1. Ru2ScSiC in Cmcm: DFT (r2SCAN) electrons per atom (filled shells, C 2p) 3.1, band centre from the Fermi level (filled shells, C 2p) -4.56 eV
2. Zr5CBi3 in P63/mcm: DFT (r2SCAN) field gradient Vzz (C) -0.74 ×10²¹ V/m², field gradient's asymmetry (C) 0.00, field gradient Vzz (Bi) -34.9 ×10²¹ V/m², field gradient's asymmetry (Bi) 0.73, quadrupole coupling size (Bi) 356 MHz, highest NQR line (Bi) 56.7 MHz
3. CaCsIBr2 in I4/mcm: r2SCAN+rVV10 shifted to the HSE06 gap refractive index at 589 nm (across c) 1.82, refractive index at 589 nm (along c) 1.85
4. Au4Si in C2221: DFT (r2SCAN) resistivity times mean free path along worst axis 59.1 ×10⁻¹⁶ Ω m²
5. ferroelectric orthorhombic HfO2(100)/MgSiN2(010) interface: r2SCAN+rVV10 work of separation 3.53 J/m², shortest distance across 1.66 Å, interface dipole 1.22 eV
6. In2Sr in P63/mmc, n-type carriers: HSE06 + spin-orbit coupling Seebeck coefficient at 900 K (doping 1e+18 per cm³) -52 μV/K, Seebeck coefficient at 900 K (doping 1e+19 per cm³) -53 μV/K, Seebeck coefficient at 900 K (doping 1e+20 per cm³) -61 μV/K, Seebeck coefficient at 900 K (doping 1e+21 per cm³) -72 μV/K
7. Ir8W in I4/mmm, substitutional Cu impurity at the Ir site (next to 11 Ir and 1 W), substitution level 1/24: hybrid DFT (HSE06) density of states within about 0.4 eV of the Fermi level 0.575 states/eV per atom
8. Al2Ba6O9 in I4/m: DFT (r2SCAN) formation energy -3.02 eV per atom
9. PdIr3Hf4 in Pm: DFT (r2SCAN) colour CIELAB (L*) 74, colour CIELAB (a*) 1, colour CIELAB (b*) -2, colour CIELAB (C*) 2
10. spherocobaltite (CoCO3): r2SCAN+U isotropic shear modulus 61.5 GPa, isotropic Young's modulus 160 GPa, isotropic Poisson's ratio 0.301, elastic constant C11 267 GPa, elastic constant C12 113 GPa, elastic constant C13 83.9 GPa
11. ZnHgBeTe3 in Imm2: MS1 (remark: doubtful: it includes the strain energy of another functional's geometry) formation energy -0.34 eV per atom
12. AgLaCaTe3 in P21/m: r2SCAN+rVV10 isochoric specific heat at 298 K 0.218 J/(g K)
13. MgScIrSi in F-43m: DFT-PBEsol lowest optical phonon at the zone centre (negative if imaginary) 150.7 cm⁻¹
14. Ga2FeTe5 in P21/c: r2SCAN+rVV10 formation energy -0.23 eV per atom
15. L10 HgPt: BEEF-vdW longitudinal speed of sound 3.07 km/s, transverse speed of sound 1.35 km/s, Debye temperature 170 K [observed: HgPt (tetragonally distorted cubic, P4/mmm): Debye temperature = 206 K (from recoil-free fraction, two-phase HgPt + Hg2Pt sample, 199Hg Mössbauer spectroscopy)]
16. Au2Tm in I4/mmm: BEEF-vdW lattice constant a 3.726 Å, lattice constant c 9.091 Å [observed: a = 3.644, c = 8.896 Å (diffraction)]
17. Ag3Ba5 in P4/ncc: DFT (r2SCAN) nearest neighbours (Ag–Ag) 2.92 Å, nearest neighbours (Ba–Ag) 3.44 Å
18. Cs2RbCoC6N6 in P21/c: DFT (r2SCAN) bulk modulus 16 GPa
19. BiYNa2O4 in P2/m, under 7.5 GPa: hybrid DFT (HSE06) volume 13.3 Å³ per atom
20. C15 NbCr2 in Fd-3m: rVV10 (remark: without LO-TO splitting) highest zone-center phonon frequency 405 cm⁻¹
21. Cu2Sr4O7 in P21/c: DFT (r2SCAN) mean electron effective mass 3.00 electron masses
22. gamma′-GaNi3: DFT (r2SCAN) shear modulus 91.0 GPa, Young's modulus 237 GPa, Poisson ratio 0.31, density 9.21 g/cm³, hydrostatic bulk modulus 203 GPa, universal anisotropy index 1.2
23. zinc blende Si0.5Ge0.5, defect pair of a substitutional P impurity at the Ge site and a substitutional C impurity at the Si site, alloy with ordered site occupancy: hybrid DFT (HSE06) (remark: C_Si–P_Ge(+1) can rearrange into a lower defect; C_Si(0) can rearrange into a lower defect) binding energy (positive if they attract) (C_Si(0) + P_Ge(+1) → C_Si–P_Ge(+1)) -0.49 eV
24. MoHf3Ca3N8 in R-3m: DFT (r2SCAN) electrons per atom (filled shells, Hf 5d) 2.0, band centre from the valence band top (filled shells, Hf 5d) -3.19 eV, electrons per atom (filled shells, Mo 4d) 3.7, band centre from the valence band top (filled shells, Mo 4d) -4.18 eV, electrons per atom (filled shells, N 2p) 4.3, band centre from the valence band top (filled shells, N 2p) -2.50 eV
25. Al3GaIrCa in Pmma: DFT (r2SCAN) reflectance (450 nm) 57 %, reflectance (550 nm) 55 %, reflectance (633 nm) 53 %, reflectance (650 nm) 51 %
26. GdCl3 in Cmcm: r2SCAN+rVV10 field gradient Vzz (Gd) -9.37 ×10²¹ V/m², field gradient's asymmetry (Gd) 0.21, quadrupole coupling size (Gd) 288 MHz, highest NQR line (Gd) 145 MHz
27. Ca2Au6Si3 in P-62m: DFT (r2SCAN) wavelength (dip in reflectance) 400 nm, reflectance (dip in reflectance) 35 %
28. Zr5Sb3P in P63/mcm, (0001)-oriented surface, ZrP (out of Zr2P) termination above Zr3Sb3: DFT (r2SCAN) work function 3.64 eV
29. NbPo2 in R3m: r2SCAN+rVV10 states at the Fermi level 0.22 per eV per atom
30. PbGe4Se5 in C2/m: DFT (r2SCAN) nearest neighbours (Ge–Se) 2.68 Å, nearest neighbours (Pb–Se) 3.00 Å
31. RhIr2Co2 in P4/n, superlattice with 2/2 periodicity: PET-OMat-S (machine-learned potential) volume 13.1 Å³ per atom
32. ordered SrCuSc0.25Al0.75N in I4mm: DFT-PBEsol bulk modulus 78 GPa